DFT results

At the rVV10 level, a sheet of Nb2W2MoS10 (Cm) (2 layers) shows a mean density of states in a window of roughly ±0.2 eV centred on E_F of 0.384 states/eV per atom.

At the r2SCAN level, L12 ScAl3 (Pm-3m) shows a mean density of states in a window of roughly ±0.2 eV centred on E_F of 0.290 states/eV per atom, an average Fermi velocity of 8.238 10⁵ m/s, an isotropically averaged Drude plasma energy of 5.913 eV and a direction-averaged ρλ of 13.25 10⁻¹⁶ Ω m².

At the revPBE level, CrB-type GaLa shows a mean density of states in a window of roughly ±0.2 eV centred on E_F of 0.895 states/eV per atom and an average Fermi velocity of 2.323 10⁵ m/s.

According to PBE, InAlPSb (P3m1) has a mean density of states in a window of roughly ±0.2 eV centred on E_F of 0.079 states/eV per atom.

At the PBE level, β-Sn (I41/amd) (at 6 GPa) shows a mean density of states in a window of roughly ±0.2 eV centred on E_F of 0.442 states/eV per atom, an average Fermi velocity of 13.32 10⁵ m/s, an isotropically averaged Drude plasma energy of 9.426 eV, an in-plane Drude plasma frequency of 9.675 eV, an intraband plasma energy for polarisation parallel to the c axis of 8.908 eV and a direction-averaged ρλ of 8.018 10⁻¹⁶ Ω m².

According to LDA, epsilon-HfH2 (I4/mmm) has a mean density of states in a window of roughly ±0.2 eV centred on E_F of 0.164 states/eV per atom, an average Fermi velocity of 5.105 10⁵ m/s, an isotropically averaged Drude plasma energy of 4.106 eV, an in-plane Drude plasma frequency of 4.066 eV, an intraband plasma energy for polarisation parallel to the c axis of 4.186 eV and a direction-averaged ρλ of 18.38 10⁻¹⁶ Ω m².

At the LDA level, a 2D sheet of SSeTi (double layer, interlayer rotation 180°, Se–Se eclipsed across the interface) shows a mean density of states in a window of roughly ±0.2 eV centred on E_F of 0.272 states/eV per atom.

According to r2SCAN, δ-HfN has a mean density of states in a window of roughly ±0.2 eV centred on E_F of 0.298 states/eV per atom, an average Fermi velocity of 11.13 10⁵ m/s, an isotropically averaged Drude plasma energy of 9.318 eV and a direction-averaged ρλ of 6.614 10⁻¹⁶ Ω m². Experimentally, HfN (Fm-3m) has a plasma energy of 8.01 eV (film, 295 K, Drude-Lorentz fit to published optical spectra).

At the PBEsol level, CTiW (I-4m2, no. 119) (lattice parameters set to WMoC values) shows a mean density of states in a window of roughly ±0.2 eV centred on E_F of 0.527 states/eV per atom.

At the vdW-DF level, Ga2PAs (R-3m) shows a mean density of states in a window of roughly ±0.2 eV centred on E_F of 0.550 states/eV per atom and an average Fermi velocity of 7.386 10⁵ m/s.

At the r2SCAN level, N2TiW (P-6m2, no. 187) (lattice parameters set to HfWN2 values) shows a mean density of states in a window of roughly ±0.2 eV centred on E_F of 0.090 states/eV per atom.

At the r2SCAN level, HfV3N4 (P4/mmm) shows a mean density of states in a window of roughly ±0.2 eV centred on E_F of 0.800 states/eV per atom, a polycrystalline shear modulus in the Voigt-Reuss-Hill approximation of 157.0 GPa, a Young's modulus (Voigt–Reuss–Hill average) of 398.6 GPa, a C11 of 497.6 GPa, a C12 of 238.4 GPa and a C13 of 146.0 GPa.

According to LDA, PdSe3Sr2 (Immm, no. 71) has a mean density of states in a window of roughly ±0.2 eV centred on E_F of 0.519 states/eV per atom.

At the PBEsol level, CMoTi (R3m, no. 160) shows a mean density of states in a window of roughly ±0.2 eV centred on E_F of 0.722 states/eV per atom, an average Fermi velocity of 2.638 10⁵ m/s, an isotropically averaged Drude plasma energy of 3.444 eV, an in-plane Drude plasma frequency of 3.351 eV, an intraband plasma energy for polarisation parallel to the c axis of 3.624 eV and a direction-averaged ρλ of 13.07 10⁻¹⁶ Ω m².

At the AM05 level, WC-type NNb shows a mean density of states in a window of roughly ±0.2 eV centred on E_F of 0.119 states/eV per atom, an isotropically averaged Drude plasma energy of 1.669 eV, an in-plane Drude plasma frequency of 1.780 eV, a direction-averaged ρλ of 56.33 10⁻¹⁶ Ω m², a basal-plane ρλ of 50.52 10⁻¹⁶ Ω m² and a c-axis resistivity–mean free path product of 73.15 10⁻¹⁶ Ω m². As measured, NNb (Fm-3m) has a plasma energy of 9.15 eV (film, Drude-Lorentz fit to a published dielectric function) and a plasma energy of 10.6 eV (film, ellipsometry).

At the PBEsol level, the (10-10) surface of TaN (P-62m) (16.5 Å film) (remark: doubtful: the k-mesh, or the interpolation on it, may be too coarse) shows a mean density of states in a window of roughly ±0.2 eV centred on E_F of 0.249 states/eV per atom.